DFT results

| formula | symmetry | system | experiment | theory | remark | result |
|---|---|---|---|---|---|---|
| AlC₂PTi₄ | P6̄m2, No. 187 | - | - | r2SCAN | - | colour parameter L* 74; CIE 1976 a* coordinate 2; yellowness (b*) -1; chroma C* 2 |
| F-43m BN(110) on Pa-3 SrN2O6(110) | - | - | - | r²SCAN+rVV10 | - | work of separation per unit area 0.68 J/m²; smallest cross-interface atomic separation 1.50 Å; dipole potential step across the interface 1.51 eV |
| B₂GeRh₅Sc₂ | P4/mbm, No. 127 | electrons in the conduction band | - | HSE06 + spin-orbit coupling | - | thermopower S with 1e+18 carriers/cm³ at 900 K -28 uV/K; thermopower S with 1e+19 carriers/cm³ at 900 K -28 uV/K; thermopower S with 1e+20 carriers/cm³ at 900 K -28 uV/K; thermopower S with 1e+21 carriers/cm³ at 900 K -27 uV/K |
| SSc₃Se₃ | C2/c, No. 15 | - | - | r²SCAN+rVV10 | - | formation energy per atom -2.04 eV/atom |
| HfGeTe | - | (100) film, about 10 Å thick, with Si for the outermost Ge | - | HSEsol+SOC | - | workfunction 4.56 eV |
| ZrGeTeSe3 | Cmc21 | - | - | r²SCAN+rVV10 | - | Bader volume averaged over Zr sites 13.7 Å^3; Bader volume averaged over Ge sites 18.5 Å^3; Bader volume averaged over Te sites 35.6 Å^3; Bader volume averaged over Se sites 29.2 Å^3 |
| Al₃Au₂NiScZr₂ | Amm2, No. 38 | - | - | r2SCAN | - | absorptive part of the interband relative permittivity at 3 eV 13; absorptive part of the interband relative permittivity at 5 eV 8.8 |
| InWO₄ (indium tungsten oxide) | Cmmm, No. 65 | - | - | r²SCAN+U | - | crystallographic density Dx 8.29 g/cc; formation energy with respect to competing phases -34 meV atom⁻¹ |
| intermetallic Ca₃GaAlSn₂ | Imm2, No. 44 | - | - | r2SCAN | - | absorptive part of the interband relative permittivity at 0.5 eV 5.1; absorptive part of the interband relative permittivity at 0.75 eV 5.8; absorptive part of the interband relative permittivity at 1 eV 10; absorptive part of the interband relative permittivity at 1.25 eV 12; absorptive part of the interband relative permittivity at 1.5 eV 10; absorptive part of the interband relative permittivity at 2 eV 19 |
| SrCaSi (strontium calcium silicide) | Pnma, No. 62 | electrons in the conduction band | - | r²SCAN + spin-orbit coupling | The undoped crystal's own electrons and holes change the coefficient by 10 μV/K or more up to 10¹⁹ per cm³ at 900 K, and the second set's often at heavier doping and lower temperature too. Those values hang on the gap, and on giving electrons and holes the same relaxation time. r2SCAN usually makes a gap too narrow | thermopower S with 1e+18 carriers/cm³ at 600 K -457 uV/K; thermopower S with 1e+19 carriers/cm³ at 600 K -267 uV/K; thermopower S with 1e+20 carriers/cm³ at 600 K -115 uV/K; thermopower S with 1e+21 carriers/cm³ at 600 K -78 uV/K |
| CuPt3 | Pmmm | - | - | r2SCAN | - | average volume per atom 14.5 A^3/atom |
| Y₅Zn₂Te₂ (yttrium zinc telluride) | Cmcm, No. 63 | - | - | r²SCAN+rVV10 | - | ρλ product along the least favorable axis 116 ×10⁻¹⁶ Ω m²; degree of transport spin polarisation 22 % |
| Ge₃Se₂Te | P2₁/m, No. 11 | mobile holes (h⁺) | - | HSE06 + spin-orbit coupling | - | thermopower S with 1e+18 carriers/cm³ at 600 K 97 uV/K; thermopower S with 1e+19 carriers/cm³ at 600 K 336 uV/K; thermopower S with 1e+20 carriers/cm³ at 600 K 154 uV/K; thermopower S with 1e+21 carriers/cm³ at 600 K 34 uV/K |
| B₃O₅Rb | P2₁2₁2₁, No. 19 | - | - | r2SCAN | - | stiffness coefficient c44 34.9 GPa; stiffness coefficient c55 17.5 GPa; stiffness coefficient c66 16.5 GPa |
| Sr₂PdH₄ (strontium palladium hydride) | Pnma, No. 62 | - | - | r2SCAN | - | optical dielectric constant 5.87; phonon contribution to the static permittivity 8.18; refractive index 2.42; refractive index anisotropy (Δn) 0.055; reflectance R (hν < Eg) 0.173; electronic polarizability volume 15.0 Å³ per formula unit |
| tetragonal spinel LiNbO₄Zn (001) surface | - | outermost layer half a plane of Zn, subsurface O, from the bulk band edges | - | r2SCAN | - | E_vac − E_VBM 7.22 eV |
| Sc₂Mo₄Zn₃C₃ (scandium molybdenum zinc carbide) | C2/c, No. 15 | - | - | r2SCAN | - | average Sc Bader charge 1.61 e; average Mo Bader charge 0.76 e; average Zn Bader charge -0.48 e; average C Bader charge -1.60 e |
| Ba₈Ti₃Nb₄O₂₄ (barium titanium niobium oxide) | P3m1, No. 156 | - | - | r2SCAN | - | average volume per atom 14.1 A^3/atom |
| Tl3Cu8Co2S8 | I4/mmm | - | - | r2SCAN | - | highest magnetic moment on any atom 1.99 Bohr magnetons; volume magnetization μ0M 0.00 T; absolute spin polarisation at the Fermi level 0.00 %; magnetic energy difference ΔE = E_other − EFM (lowest-energy other order) -31 meV per magnetic atom |
| F₆SiSn | C2/c, No. 15 | - | - | r2SCAN | - | square root of the per-axis mean-square displacement (MSD) of Sn at 0 K 0.044 Å; square root of the per-axis mean-square displacement (MSD) of Si at 0 K 0.045 Å; square root of the per-axis mean-square displacement (MSD) of F at 0 K 0.066 Å |
| B2 AlNi | Pm3̄m, No. 221 | - | shear modulus = 71.5 GPa (polycrystal, 295 K), Young's modulus = 184 GPa (single crystal, aggregate average of measured single-crystal constants), Poisson's ratio = 0.313 (polycrystal, 295 K) | EAM (force field) | - | arithmetic mean of the Voigt and Reuss shear moduli 67.58 GPa; Hill Young's modulus EH 177.9 GPa; energy relative to the CuPt-type phase -219.9 meV atom⁻¹; ν_VRH 0.316; longitudinal acoustic velocity (polycrystalline average) 6.338 km/s; transverse acoustic velocity vT in polycrystalline form 3.285 km/s |
| NbAlB₄ (niobium aluminum boride) | P6/mmm, No. 191 | - | - | r2SCAN | - | electric field gradient Vzz at Nb 3.86 ×10²¹ V/m²; ηQ(Nb) 0.00; magnitude of e²qQ/h at the Nb site 29.8 MHz; Nb NQR frequency ν_NQR (highest line) 4.97 MHz; electric field gradient Vzz at Al 0.83 ×10²¹ V/m²; ηQ(Al) 0.00 |
| YbPdAs | P-62m | - | - | r2SCAN | - | ħω_p 2.35 eV; r.m.s. Fermi speed 1.33 ×10⁵ m/s; figure of merit ρ0λ 21.5 ×10⁻¹⁶ Ω m²; minimum unscreened plasma frequency 1.83 eV; highest plasma frequency ωp in any direction 3.13 eV; product of resistivity and electron mean free path along the most favourable axis 13.7 ×10⁻¹⁶ Ω m² |
| Nb9Fe2Ru | C2/m | -1% biaxial strain in the (001) plane | - | PBEsol | - | average volume per atom 15.7 A^3/atom |